Simulation summary

Compound & Symmetry & expt. & Theory & Theoretical lowest direct band-gap energy E_dir [eV] \\
\hline
magnesium peroxide & Pa-3 & MgO2 (Pa-3): optical gap = 4.41 eV (nanostructure, UV-Vis absorption) & hybrid DFT (HSE06) & 6.690 \\